{"compound": "K₄SnSb₂F₁₄", "space_group": "P1̄, #2", "method": "r2SCAN", "elastic constant (C24) [GPa]": -2.7, "elastic constant (C25) [GPa]": 0.5, "elastic constant (C26) [GPa]": -0.7, "elastic constant (C34) [GPa]": -3.9, "elastic constant (C35) [GPa]": -2.1, "elastic constant (C36) [GPa]": -1.4}
{"compound": "ScMgCu2", "space_group": "P4/mmm", "method": "r2SCAN", "width of hyperbolic range [eV]": 0.00, "mean interband ε2 from 800 to 2500 nm": 25}
{"compound": "CoGa2Al6", "space_group": "Immm", "method": "r2SCAN", "mean Bader charge (Co) [e]": -4.42, "mean Bader charge (Ga) [e]": -2.45, "mean Bader charge (Al) [e]": 1.56}
{"compound": "TiCrGeC", "space_group": "P6₃/mmc, #194", "system": "chemically disordered alloy", "method": "r2SCAN", "mean sizes of spin moments in atomic spheres (Ti) [μB]": 0.07, "mean sizes of spin moments in atomic spheres (Cr) [μB]": 1.82}
{"compound": "scheelite-type ErVO₄", "method": "DD-r²SCANH", "remark": "4f levels left out", "calculated band gap [eV]": 4.99}
{"compound": "KAg₂PS₄", "space_group": "I4̄2m, #121", "method": "r2SCAN", "gap slope with pressure [meV/GPa]": -30.2, "calculated gap slope with log volume [eV]": 1.15, "calculated least direct gap slope with log volume [eV]": 5.33, "hydrostatic bulk modulus [GPa]": 38.2}
{"compound": "cesium silver vanadium chloride CsAgV₂Cl₈", "space_group": "P3̄, #147", "method": "r²SCAN+U+rVV10 shifted to the HSE06 gap", "refractive index at long wavelengths": 1.82, "electronic permittivity": 3.31, "refractive index at 589 nm": 1.88, "birefringence at long wavelengths": 0.023, "birefringence at 589 nm": 0.031, "Abbe number": 17}
{"compound": "La₄IrNSe₂", "space_group": "P2/m, #10", "method": "r²SCAN+rVV10", "mean Bader charge (La) [e]": 1.60, "mean Bader charge (Ir) [e]": -1.86, "mean Bader charge (N) [e]": -1.83, "mean Bader charge (Se) [e]": -1.35}
{"compound": "BaSbO3", "space_group": "Pm-3m", "system": "at 2 GPa", "method": "PET-OMAD-S (machine-learned potential)", "volume [Å³ per atom]": 14.8}
{"compound": "Hf-Sr-O glass (cation ratio Hf:Sr = 74:26)", "method": "r2SCAN", "remark": "a learned potential made the glass", "static dielectric constant": 16.078}
{"compound": "Ba-Ca-Ga compound Ba₂CaGa₂", "space_group": "R3̄m, #166", "method": "r2SCAN", "formation energy [eV per atom]": -0.37}
{"compound": "BaDyCuTe3", "space_group": "Cmcm", "method": "r²SCAN+rVV10", "bulk modulus [GPa]": 43}
{"compound": "aluminum carbide Al₃C", "space_group": "R3̄m, #166", "method": "r2SCAN", "reflectance (450 nm) [%]": 59, "reflectance (550 nm) [%]": 61, "reflectance (633 nm) [%]": 60, "reflectance (650 nm) [%]": 60}
{"compound": "Nd₃Ga₃Ge₂O₁₀S₃", "space_group": "P6̄2c, #190", "method": "revPBE+D3", "volume [Å³ per atom]": 15.4}
{"compound": "Gd₃AsS₂", "space_group": "P3̄m1, #164", "method": "r²SCAN+rVV10", "calculated band gap [eV]": 0.00}
{"compound": "Ag-Au-Al compound Ag₄Au₄Al", "space_group": "I4/mmm, #139", "method": "r2SCAN", "electrons per atom (filled shells, Ag 4d)": 9.9, "band centre from the Fermi level (filled shells, Ag 4d) [eV]": -4.76, "electrons per atom (filled shells, Au 5d)": 9.7, "band centre from the Fermi level (filled shells, Au 5d) [eV]": -4.68, "electrons per atom (filled shells, Al 3p)": 2.4, "band centre from the Fermi level (filled shells, Al 3p) [eV]": -4.40}
{"compound": "calcium gallium iridium oxide CaGaIrO₆", "space_group": "P3̄1c, #163", "method": "r2SCAN", "bulk modulus [GPa]": 108}
{"compound": "In₃Al₄As₅Sb₂", "space_group": "Cm, #8", "system": "neutral Sb-on-As antisite (site 4 of 5), 42 atoms per supercell, pure elements as reference", "method": "r²SCAN+SOC", "remark": "doubtful: it includes the strain energy of another functional's geometry", "formation energy [eV]": 0.58}
{"compound": "magnesium chromium vanadium oxide Mg₃₀CrVO₃₂", "space_group": "P4/mmm, #123", "method": "r²SCAN+U", "effective density of valence states at 300 K [per cm³]": 5.5e+20, "distance to the next valence band of its spin [eV]": 1.54, "distance to the valence top of the other spin [eV]": 0.98}
{"compound": "Ta2Te", "space_group": "P4/nmm", "method": "r²SCAN+rVV10", "electrons per atom (filled shells, Ta 5d)": 4.1, "band centre from the Fermi level (filled shells, Ta 5d) [eV]": -2.44, "electrons per atom (filled shells, Te 5s)": 1.8, "band centre from the Fermi level (filled shells, Te 5s) [eV]": -12.31, "electrons per atom (filled shells, Te 5p)": 4.2, "band centre from the Fermi level (filled shells, Te 5p) [eV]": -4.23}
{"compound": "AgH₃C₅O₃S", "space_group": "P1̄, #2", "system": "at a temperature of 300 K", "method": "r2SCAN", "cubic forces at classical thermal displacements percent of harmonic": 13}
{"compound": "copper zinc indium sulfide Cu₂ZnIn₂S₅", "space_group": "Cm, #8", "method": "r²SCAN+SOC", "remark": "The undoped crystal's own electrons and holes change the coefficient by 10 μV/K or more up to 10¹⁹ per cm³ at 600 K and up to 10²⁰ at 900 K, and the second set's often at heavier doping and lower temperature too. Those values, of which some even have their sign reversed, hang on the gap, and on giving electrons and holes the same relaxation time. r2SCAN usually makes a gap too narrow. HSE06 gives these bands a gap of 1.17 eV", "undoped Seebeck coefficient (third, 300 K) [μV/K]": -554, "undoped Seebeck coefficient (third, 600 K) [μV/K]": -315, "undoped Seebeck coefficient (third, 900 K) [μV/K]": -241}
{"compound": "orthorhombic PbCl₂", "lab value": "a = 7.605 Å (compiled crystal data, on the paper's own axes)", "method": "r²SCAN+D4", "lattice constant a [Å]": 7.628, "lattice constant b [Å]": 4.541, "lattice constant c [Å]": 9.110}
{"compound": "technetium nitride Tc₂N", "space_group": "P6₃/mmc, #194", "method": "r2SCAN", "wavelength (dip in reflectance) [nm]": 740, "reflectance (dip in reflectance) [%]": 53}
{"compound": "Lu2PBi", "space_group": "P4/nmm", "method": "r²SCAN+SOC", "formation energy [eV per atom]": -0.97}
{"compound": "Ca₂Mg(CO₃)₃", "space_group": "P31c, #159", "method": "r2SCAN", "volume [Å³ per atom]": 11.2}
{"compound": "zirconium vanadium oxide Zr₁₁VO₂₄", "space_group": "P1, #1", "method": "r²SCAN+U and HSE06", "remark": "signs depend on the cell's orientation", "piezoelectric stress coefficient (e21) [C/m²]": -0.29, "piezoelectric stress coefficient (e22) [C/m²]": -0.36, "piezoelectric stress coefficient (e23) [C/m²]": 0.09, "piezoelectric stress coefficient (e24) [C/m²]": -0.03, "piezoelectric stress coefficient (e25) [C/m²]": 0.04, "piezoelectric stress coefficient (e26) [C/m²]": 0.09}
{"compound": "neodymium aluminum oxide NdAlO₃", "space_group": "R3̄c, #167", "method": "HSE06", "remark": "4f levels left out", "calculated band gap [eV]": 5.74}
{"compound": "Y₂Pd₄GeSi₃", "space_group": "P4̄m2, #115", "method": "r2SCAN", "nearest neighbours (Pd–Si) [Å]": 2.38, "nearest neighbours (Pd–Ge) [Å]": 2.47, "nearest neighbours (Y–Pd) [Å]": 3.18}
{"compound": "La-Tl-Al-Ga compound La₆Tl₄AlGa", "space_group": "C2/m, #12", "method": "HSE03", "density of states within about 0.4 eV of the Fermi level [states/eV per atom]": 0.594, "energy of mixing from La3Tl2Ga and La3Tl2Al in the P-3m1 structure [meV/atom]": -0.318}
{"compound": "Sr-Pd-Pt compound Sr₈Pd₅Pt", "space_group": "I4̄, #82", "method": "r2SCAN", "states at the Fermi level per eV per atom of its element (Sr 4d)": 0.38, "states at the Fermi level per eV per atom of its element (Pd 4d)": 0.054, "states at the Fermi level per eV per atom of its element (Pt 5d)": 0.071}
{"compound": "Sc₄AsSe₂S", "space_group": "P2/m, #10", "method": "r2SCAN", "absorption of a small sphere in water (400 to 700 nm) [μm²/μm³]": 20, "absorption of a small sphere in water (700 to 1350 nm) [μm²/μm³]": 17}